Calculated properties

PBEsol predicts that monoclinic TaWMo3 in Cm, no. 8 has a volume per atom of 16 Å³/atom. rSCAN predicts that hexagonal close-packed Zn has a volume per atom of 14 Å³/atom. Experiment gives it a volume of 15.21 Å³/atom (diffraction). rev-vdW-DF2 gives cubic Cs2TiI6 in Fm-3m, no. 225 a volume per atom of 41 Å³/atom. r2SCAN predicts that rhombohedral Pb3Mg4TiO12 in R3, no. 146 has a volume per atom of 12 Å³/atom. PBE predicts that hexagonal CaIn2As2 in P6_3/mmc, no. 194 has a volume per atom of 28 Å³/atom. HSEsol predicts that SrCaP2Se6 in P21 has a volume per atom of 25 Å³/atom. r2SCAN predicts that cubic Ga27As26Se in F-43m, no. 216 has a volume per atom of 23 Å³/atom. r2SCAN predicts that cubic Mg2Pb in Fm-3m, no. 225 has a volume per atom of 26 Å³/atom. As measured, Mg2Pb (Fm-3m) has a volume of 26.62 Å³/atom (diffraction). r2SCAN gives triclinic Y5Pd4 in P-1, no. 2 a volume per atom of 24 Å³/atom. r2SCAN gives trigonal Ti4Ta7C7F2 in P3m1, no. 156 a volume per atom of 12 Å³/atom. r2SCAN predicts that tetragonal Mn2Fe2PdZn in P4/nmm, no. 129 has a volume per atom of 13 Å³/atom. r2SCAN gives orthorhombic BaMn2Te3 in Cmcm, no. 63 a volume per atom of 31 Å³/atom. r2SCAN+rVV10 gives rhombohedral Cs4BiSbCl12 in R3m, no. 160 a volume per atom of 32 Å³/atom. r2SCAN+rVV10 predicts that half-Heusler ThPtSn has a volume per atom of 26 Å³/atom. r2SCAN+rVV10 predicts that orthorhombic RbCoGe2O6 in Cmcm, no. 63 has a volume per atom of 14 Å³/atom. HSEsol predicts that tetragonal LiAgIn2Te4 in I-42m, no. 121 has a volume per atom of 32 Å³/atom. PBE gives tetragonal VWN in P4/nmm, no. 129 a volume per atom of 11 Å³/atom. r2SCAN predicts that Cs2TiCl6 in Fm-3m has a volume per atom of 31 Å³/atom. Experimentally, Cs2TiCl6 (Fm-3m) has a volume of 29.64 Å³/atom (diffraction). r2SCAN+rVV10 gives orthorhombic HgO in Pccn, no. 56 a volume per atom of 17 Å³/atom. Experiment gives HgO (Imm2) a volume of 16.13 Å³/atom (diffraction). optB88-vdW predicts that InBN2 in P-4m2 has a volume per atom of 10 Å³/atom. r2SCAN gives KPt2Cd4 in P4/mmm a volume per atom of 25 Å³/atom. r2SCAN+rVV10 predicts that cubic LiBa2TcO6 in Fm-3m, no. 225 has a volume per atom of 13 Å³/atom. PBEsol predicts that half-Heusler YPtSb (pressure: 2 GPa) has a volume per atom of 23 Å³/atom. Measurements on YPtSb (F-43m) at ambient pressure find a volume of 23.05 Å³/atom (diffraction). r2SCAN+rVV10 gives tetragonal SnTa2O7 in I-4m2, no. 119 a volume per atom of 14 Å³/atom. When SnTa2O7 (C2/c) is measured, the volume is 11.56 Å³/atom (diffraction). PBE gives tetragonal CsCaBi in P4/nmm, no. 129 a volume per atom of 46 Å³/atom. r2SCAN predicts that tetragonal NaLiZnSe2 in I-4m2, no. 119 has a volume per atom of 21 Å³/atom. r2SCAN gives hexagonal Ru8B7P in P-6m2, no. 187 a volume per atom of 11 Å³/atom. r2SCAN predicts that TlNbS2 in P63/mmc has a volume per atom of 22 Å³/atom. PBE predicts that hexagonal Zr2SF in P6_3/mmc, no. 194 has a volume per atom of 16 Å³/atom. PBE predicts that trigonal La2S in P-3m1, no. 164 has a volume per atom of 32 Å³/atom. r2SCAN+rVV10 predicts that hexagonal CuSe in P-6m2, no. 187 has a volume per atom of 20 Å³/atom. Experiment gives CuSe (P63/mmc) a volume of 19.31 Å³/atom (diffraction). r2SCAN gives orthorhombic Fe2Ge in Pbcm, no. 57 a volume per atom of 13 Å³/atom.